At the PET-MAD-S 1.6 (machine-learned potential) level, AlInTe4Zn in #82 shows a formation energy from the elements of -0.56 eV/atom.
According to revPBE, rock-salt CaO in Fm-3m has a formation energy from the elements of -2.78 eV/atom. Experiment gives CaO (Fm-3m) a formation enthalpy of -152 kcal/mol.
At the MS-PBEl level, CsCl-type AlRh shows a formation energy from the elements of -1.19 eV/atom. Experiment gives it a formation enthalpy of -212.7 kJ/mol (powder, direct synthesis calorimetry).
According to r2SCAN+U, elpasolite Br6CeCs2Li has a formation energy from the elements of -2.11 eV/atom.
According to PBEsol, AsPd5Sn in #123 has a formation energy from the elements of -0.50 eV/atom.
At the r2SCAN+rVV10 level, CuPd2Te6 in #162 shows a formation energy from the elements of -0.24 eV/atom.
According to r2SCAN, Nb4Si5V2 in #72 has a formation energy from the elements of -0.68 eV/atom.
At the PBEsol level, Rh2RuSc3 in #164 shows a formation energy from the elements of -0.86 eV/atom.
At the r2SCAN level, Bi2Ti4W in #140 shows a formation energy from the elements of -0.15 eV/atom.
According to r2SCAN, the random-alloy phase of Ir0.5Ni0.5Ge in #62 has a formation energy from the elements of -0.33 eV/atom.
At the r2SCAN+U level, CoErO3 perovskite shows a formation energy from the elements of -2.65 eV/atom.
At the r2SCAN level, AlNi2Sc3 in #123 shows a formation energy from the elements of -0.47 eV/atom.
According to TPSS, AlBNa2O4 in #82 (remark: doubtful: it includes the strain energy of another functional's geometry) has a formation energy from the elements of -2.41 eV/atom.
According to r2SCAN, Ga3Pt4SbSr2 in #115 has a formation energy from the elements of -0.91 eV/atom.
According to r2SCAN+D4, AgBiIn in #71 has a formation energy from the elements of 0.07 eV/atom.
At the r2SCAN level, O7Tl2U2 in #12 shows a formation energy from the elements of -2.64 eV/atom.
According to r2SCAN+rVV10, NaSe2Sm in #166 has a formation energy from the elements of -1.98 eV/atom.
According to r2SCAN, Ga4La2Ni5 in #69 has a formation energy from the elements of -0.50 eV/atom.
At the r2SCAN level, ordered TiTa2.5Nb2.5 in #12 shows a formation energy from the elements of 0.03 eV/atom.
At the r2SCAN level, Cr2Nb8O7 in I4/mmm shows a formation energy from the elements of -1.81 eV/atom.
At the r2SCAN+rVV10 level, Br6Cs2CuY in #225 shows a formation energy from the elements of -1.78 eV/atom.
At the r2SCAN level, IrNbV2 in #40 shows a formation energy from the elements of -0.48 eV/atom.
According to r2SCAN, La2O11Ti4 in #176 has a formation energy from the elements of -3.46 eV/atom.
At the TM level, ordered In0.25Ga0.75P0.25As0.75 in #25 (remark: doubtful: it includes the strain energy of another functional's geometry) shows a formation energy from the elements of -0.26 eV/atom.
At the PET-OMat-S (machine-learned potential) level, Ti2SbBi in R-3m shows a formation energy from the elements of -0.14 eV/atom.
At the r2SCAN level, MoV in #221 shows a formation energy from the elements of -0.13 eV/atom.
According to r2SCAN+rVV10, C12H11Cl2MnN5O in #9 has a formation energy from the elements of -0.19 eV/atom.
At the r2SCAN+U level, NaCu4(AsO4)3 in C2/c shows a formation energy from the elements of -1.30 eV/atom.
According to r2SCAN, CoNi3Pt2 in #2 has a formation energy from the elements of -0.06 eV/atom.
At the r2SCAN+rVV10 level, alpha-CNb2 in #62 shows a formation energy from the elements of -0.60 eV/atom. Experiment gives CNb2 (phase not stated) a formation enthalpy of -186.3 kJ/mol (298 K).
According to r2SCAN+rVV10, Sn2Cl3F in C2/m has a formation energy from the elements of -1.43 eV/atom.
According to r2SCAN, YMg2In in F-43m has a formation energy from the elements of -0.28 eV/atom.